According to lab measurements, MnSbAu (F-43m, 12 atoms per cell, diffraction) has a unit-cell volume of 259 Å³.
According to lab measurements, AlN (2H, P63mc, Z = 2) has a unit-cell volume of 41.71 Å³.
In the laboratory, Li6FeCl8 (Fm-3m, Z = 4, neutron powder diffraction) shows a unit-cell volume of 1096 Å³.
According to lab measurements, Nd4Au2O9 (Pbcn, Z = 4, diffraction) has a unit-cell volume of 872.3 Å³.